formula  space group  theory  result  lab value
F8 Fr3 W1  I-42m  r2SCAN+U  energy above hull 0.0 meV/atom; density 6.85 g/cm³  -
Ga1 S1  P-6m2  r2SCAN+rVV10  volume 22 Å³/atom  Ga1 S1 (P63/mmc): volume = 21.57 Å³/atom (diffraction)